Computed values

Np (Pnma); r²SCAN; superconducting gap: 0.15 meV; gap spread: 48 %; London penetration depth: 96 nm; coherence length: 130 nm; Sommerfeld coefficient with phonon enhancement: 7.6 mJ/(K² mol of formula units); states of both spins at Fermi level: 2.15 per eV per atom; vs lab value: Sommerfeld coefficient = 14.2 mJ/(mol K²)
PtSbS (P2_13); r²SCAN; superconducting gap: 0.41 meV; gap spread: 46 %; London penetration depth: 95 nm; coherence length: 100 nm; Sommerfeld coefficient with phonon enhancement: 6.2 mJ/(K² mol of formula units); states of both spins at Fermi level: 0.54 per eV per atom; vs lab value: Sommerfeld coefficient = 4.23 mJ/(mol K²) (from 2 to 4.5 K, from the heat capacity, on a polycrystal)
CaNi2As2 (I4/mmm); r²SCAN; superconducting gap: 0.12 meV; gap spread: 100 %; London penetration depth: 50 nm; coherence length: 630 nm; Sommerfeld coefficient with phonon enhancement: 8.0 mJ/(K² mol of formula units); states of both spins at Fermi level: 0.44 per eV per atom; vs lab value: Sommerfeld coefficient = 9.3 mJ/(mol K²) (from 2 to 10 K, from the heat capacity, on a single crystal)
Ru (P63/mmc); r²SCAN; superconducting gap: 1.6 meV; gap spread: 34 %; London penetration depth: 32 nm; coherence length: 41 nm; Sommerfeld coefficient with phonon enhancement: 4.7 mJ/(K² mol of formula units); states of both spins at Fermi level: 1.05 per eV per atom; vs lab value: Ru (A3, P63/mmc): Sommerfeld coefficient = 2.8 mJ/(mol K²)
TiRh3 (Pm-3m); r²SCAN; superconducting gap: 0.086 meV; London penetration depth: 38 nm; coherence length: 860 nm; Sommerfeld coefficient with phonon enhancement: 11 mJ/(K² mol of formula units); states of both spins at Fermi level: 0.82 per eV per atom; plasma energy: 6.2 eV; vs lab value: Sommerfeld coefficient = 11.4 mJ/(mol K²) (low-temperature specific heat)
Heusler Ni2TaAl; r²SCAN; superconducting gap: 0.66 meV; gap spread: 36 %; London penetration depth: 64 nm; coherence length: 71 nm; Sommerfeld coefficient with phonon enhancement: 8.7 mJ/(K² mol of formula units); states of both spins at Fermi level: 0.50 per eV per atom; vs lab value: Sommerfeld coefficient = 10.008 mJ/(mol K²) (Heusler)
LaCuSb2 (P4/nmm); r²SCAN; superconducting gap: 0.11 meV; gap spread: 120 %; London penetration depth: 51 nm; coherence length: 940 nm; Sommerfeld coefficient with phonon enhancement: 5.5 mJ/(K² mol of formula units); states of both spins at Fermi level: 0.39 per eV per atom; vs lab value: Sommerfeld coefficient = 4.64 mJ/(mol K²) (by relaxation calorimetry, on a single crystal)
LaPd2Ge2 (I4/mmm); r²SCAN; superconducting gap: 0.33 meV; gap spread: 63 %; London penetration depth: 49 nm; coherence length: 230 nm; Sommerfeld coefficient with phonon enhancement: 10 mJ/(K² mol of formula units); states of both spins at Fermi level: 0.51 per eV per atom; vs lab value: Sommerfeld coefficient = 8.25 mJ/(mol K²) (below 5 K, by relaxation calorimetry, on a polycrystal)